DFT results

Compound & Symmetry & System & expt. & Method & Remark & Result \\
\hline
CaIrO$_6$Si & #163 & - & - & r2SCAN & - & energy above hull 73 meV/atom; cohesive energy 5.50 eV/atom; density 5.61 g/cm³; formation energy with spin-orbit coupling -2.077 eV/atom; cohesive energy with spin-orbit coupling 5.43 eV/atom \\
R-3m CuCrO2(1-102) on Pnma SrHfO3(010) & - & - & - & r²SCAN+rVV10 with HSE06 band edges & - & valence offset (film less substrate) 2.25 eV; conduction offset (film less substrate) -0.23 eV \\
Cr$_2$O$_6$VZn & #1 & - & - & r²SCAN+U shifted to the HSE06 gap & - & refractive index at 589 nm (at 49° from b) 2.35; refractive index at 589 nm (at 43° from b) 2.39; refractive index at 589 nm (at 18° from a) 2.49 \\
BCuSe$_2$ & #12 & - & - & r²SCAN + SOC & The undoped crystal's own electrons and holes change the coefficient by 10 μV/K or more up to 10²¹ per cm³ at 300 K, up to 10²¹ at 600 K and up to 10²¹ at 900 K, and the second set's often at heavier doping and lower temperature too. Those values hang on the overlap, and on giving electrons and holes the same relaxation time. r2SCAN can close a real gap & undoped Seebeck coefficient with scattering by density of states (300 K) 16 μV/K; undoped Seebeck coefficient with scattering by density of states (600 K) 27 μV/K; undoped Seebeck coefficient with scattering by density of states (900 K) 30 μV/K \\
Br$_2$ClF$_4$INa$_4$ & #38 & - & - & r²SCAN+SOC & - & mean electron effective mass 2.61 m_e \\
K$_2$Zn(SO$_4$)$_2$·6H$_2$O & #14 & - & - & r²SCAN shifted to the HSE06 gap & - & onset of direct absorption at 1 per μm 7.99 eV; calculated onset above band gap 1.07 eV; onset of direct absorption at 10 per μm 8.96 eV; direct absorption at 589 nm 0.00 per μm; efficiency of an ideal solar cell 0.5 μm thick by direct absorption 0.0 % \\
FeCm$_3$O$_6$ & #36 & - & - & HSE06 & - & sizes of the largest moments within atomic spheres (Cm) 6.42 μB; sizes of the largest moments within atomic spheres (Fe) 3.76 μB; sizes of the largest moments within atomic spheres (O) 0.18 μB \\
RbHoS2 & R-3m & holes & - & r²SCAN + SOC & - & Seebeck coefficient at 300 K (doping 1e+18 per cm³) 503 μV/K; Seebeck coefficient at 300 K (doping 1e+19 per cm³) 311 μV/K; Seebeck coefficient at 300 K (doping 1e+20 per cm³) 155 μV/K; Seebeck coefficient at 300 K (doping 1e+21 per cm³) 47 μV/K \\
BRh$_3$ & #63 & - & - & r2SCAN & - & site moments (B) -0.03 μB \\
rock-salt CoO & #225 & - & - & derived from harmonic phonons (r²SCAN+U, with PBEsol+U's Born charges) & - & harmonic heat capacity per volume at 298 K by r2SCAN+U 3.57 MJ/(m³·K) \\
hcp Al & #194 & -0.8% strain applied along the [0001] axis & unstrained Al (Fm-3m): volume = 16.60 Å³/atom (diffraction) & OFR2 & doubtful: the k-mesh, or the interpolation on it, may be too coarse & volume 15.8 Å³/atom \\
Nd3FeO6 & Cmc21 & - & - & r²SCAN+U & - & percent change of axes for 1 percent of volume (a) 0.37; percent change of axes for 1 percent of volume (b) 0.38; percent change of axes for 1 percent of volume (c) 0.25 \\
Au$_4$CaCuGa$_2$ & #166 & - & - & r2SCAN & - & reflectance (450 nm) 60 %; reflectance (550 nm) 70 %; reflectance (633 nm) 77 %; reflectance (650 nm) 77 % \\
Zr6SnTe2 & P-62m & no spin & - & r²SCAN+rVV10 & - & density 7.51 g/cm³; cohesive energy 5.52 eV/atom; states at Fermi level 1.249 per eV per atom \\
Ga$_3$Ru & #136 & (100) facet, top layer a half layer of Ga, then RuGa$_2$ & - & r2SCAN & - & outer atoms move out from slab middle (Ga) -0.12 Å \\
BaNi2Ge & Pmmn & - & - & r2SCAN & - & interband ε2 (0.5 eV) 19; interband ε2 (0.75 eV) 21; interband ε2 (1 eV) 28; interband ε2 (1.25 eV) 20; interband ε2 (1.5 eV) 20; interband ε2 (2 eV) 14 \\
Cu$_{12}$Ga$_3$Mn & #123 & - & - & r2SCAN & - & electrons per atom (filled shells, Ga 4p) 2.8; band centre from the Fermi level (filled shells, Ga 4p) -4.09 eV \\
ZnSiTeO6 & P-31c & - & - & r2SCAN & - & bulk modulus 165 GPa \\
Ge$_3$Te$_4$ & #166 & - & - & r²SCAN+rVV10 & - & exfoliation energy 23.4 meV/Å²; exfoliation energy without the dispersion term 7.19 meV/Å² \\
Rh$_4$ScSn$_3$ & #139 & - & - & r2SCAN & - & unscreened plasma energy of free electrons 3.24 eV; least unscreened plasma energy over polarisations 2.94 eV; lowest plasmon 16.86 eV; sunlight absorbed by an opaque piece 47 %; daylight through a 10 nm film 29 %; width of hyperbolic range 0.00 eV \\
Mn2CuSn2 & Pmma & - & - & r2SCAN & - & elastic constant (C11) 166 GPa; elastic constant (C12) 25.9 GPa; elastic constant (C13) 40.6 GPa; elastic constant (C22) 144 GPa; elastic constant (C23) 49.4 GPa; elastic constant (C33) 141 GPa \\
CuMn$_2$Pb & #216 & - & - & PET-OMat-S (machine-learned potential) & - & lowest optical phonon at the zone centre (negative if imaginary) 110.3 cm⁻¹ \\
AgCd2AlTe4 & I-42m & N on Te's site, in the growth that favours it most & - & r²SCAN+rVV10 with HSE06 band edges & - & formation energy with Fermi level in mid gap 3.64 eV \\
MoTa & #12 & - & - & vdW-DF & - & formation energy -0.16 eV/atom \\
GePb$_3$S$_4$ & #38 & fixed Pb$_3$SnS$_4$ cell & - & PBEsol & - & lowest optical phonon at the zone centre (negative if imaginary) -104.6 cm⁻¹ \\
Pm-3m Sr3SnO(110) on Ama2 Sr2GeSe4(010) & - & - & - & r²SCAN+rVV10 & - & shortest distance across 2.51 Å; interface dipole -1.62 eV \\
AsNi$_3$Zn$_2$ & #166 & - & - & MACE-MPA-0 (machine-learned potential) & - & elastic constant C44 52.38 GPa; Poisson's ratio (Hill average) 0.326; longitudinal speed of sound in a polycrystal 4.840 km/s; transverse speed of sound in a polycrystal 2.459 km/s; elastic Debye temperature 348.3 K \\
Br$_6$InTi & #148 & - & - & SevenNet-l3i5 (machine-learned potential) & - & volume 30.1 Å³/atom \\
CdMgTe$_2$ & #115 & magnesium-site aluminum (AlMg) & - & r²SCAN+rVV10 with HSE06 band edges & - & transition level above valence band (+1/0) 2.34 eV; transition level below conduction band (+1/0) 0.03 eV \\
Rb$_4$SSe$_4$Te & #8 & +1.6% biaxial strain parallel to (100) & - & PBEsol & - & energy relative to the unstrained cell 1.380 meV/atom; mean in-plane stress, positive in tension 0.431 GPa \\
Br$_2$CsF & #123 & - & - & r²SCAN+rVV10 shifted to the HSE06 gap & - & refractive index at 589 nm (across c) 1.58; refractive index at 589 nm (along c) 2.52 \\
AgPd$_2$Zn & #225 & pressure: 16 GPa & - & HISS & - & lowest optical phonon at the zone centre (negative if imaginary) 179.1 cm⁻¹ \\